Simulation summary

Ag [Fm-3m] / MACE-MPA-0 (machine-learned potential) / volume: 18.0 Å³/atom; vs observed: volume = 17.06 Å³/atom (diffraction)
w-BN [P63mc] / DFT-LDA / volume: 5.8 Å³/atom; vs observed: BN (F-43m): volume = 5.91 Å³/atom (diffraction)
YFe6Ga6 [Immm, no. 71] / r2SCAN meta-GGA / volume: 14.2 Å³/atom
wurtzite ZnS [P63mc], -0.8% biaxial strain in the (0001) plane / Stillinger-Weber (force field) / volume: 19.6 Å³/atom; vs observed: unstrained ZnS (P63mc): volume = 19.81 Å³/atom (diffraction)
Cu3Au-type Pt3Sn, at 6 GPa / SCAN / volume: 15.4 Å³/atom; vs observed: Pt3Sn (Pm-3m) at ambient pressure: volume = 16.00 Å³/atom (diffraction)
LiRh2Sb [P63/mmc, no. 194] / r2SCAN meta-GGA / volume: 15.8 Å³/atom
Rb2LiTiF6 [Fm-3m, no. 225] / r²SCAN+U / volume: 14.1 Å³/atom
tetragonal LaC2 [I4/mmm, no. 139] / PET-OMAD-S (machine-learned potential) / volume: 16.6 Å³/atom; vs observed: volume = 16.95 Å³/atom (diffraction)
HgTi2OTe2 [P4/mmm] / r2SCAN meta-GGA / volume: 24.9 Å³/atom
L12 Pt3In [Pm-3m, no. 221] / DFT (PBEsol) / volume: 15.9 Å³/atom; vs observed: volume = 15.86 Å³/atom (diffraction)
Rh2IrPt4Cu2 [I4/mmm, no. 139] / r²SCAN+rVV10 / volume: 13.8 Å³/atom
AlAs, -0.75% biaxial strain in the (001) plane / PBE+D3(BJ) / volume: 22.6 Å³/atom; vs observed: unstrained AlAs (F-43m): volume = 22.67 Å³/atom (diffraction)
Ta2NbCN2 [P-6m2] / DFT (PBEsol) / volume: 10.8 Å³/atom
L12 AuCu3 [Pm-3m] / vdW-DF2 / volume: 15.0 Å³/atom; vs observed: volume = 13.08 Å³/atom (diffraction)
OsO2 [P42/mnm, no. 136], at 15 GPa / PET-OMAD-S (machine-learned potential) / volume: 10.0 Å³/atom; vs observed: OsO2 (P42/mnm) at ambient pressure: volume = 10.75 Å³/atom (diffraction)
Y2Rh2Al [C2/c] / r2SCAN meta-GGA / volume: 20.2 Å³/atom
Zn2Pb [Fm-3m, no. 225] / DFT (PBEsol) / volume: 23.1 Å³/atom
LaCd2SbO6 [P21, no. 4] / r2SCAN meta-GGA / volume: 13.4 Å³/atom
gamma-CuTi-type TiAg, +1.5% biaxial strain in the (001) plane / DFT (PBEsol) / volume: 16.8 Å³/atom; vs observed: unstrained TiAg (P4/mmm): volume = 17.17 Å³/atom (diffraction)
Sc2InAl3N6 [P31m] / optB88-vdW / volume: 12.9 Å³/atom
SrSnGe [P-6m2, no. 187] / PET-OMat-S (machine-learned potential) / volume: 30.5 Å³/atom
SrZn2Sb2 [P-3m1, no. 164] / PET-OMAD-S (machine-learned potential) / volume: 26.3 Å³/atom; vs observed: volume = 27.06 Å³/atom (diffraction)
MgCN2 [R-3m, no. 166] / SevenNet-0 (machine-learned potential) / volume: 11.2 Å³/atom
GaSeBr [Pca21, no. 29] / HSE06+D3 / volume: 26.9 Å³/atom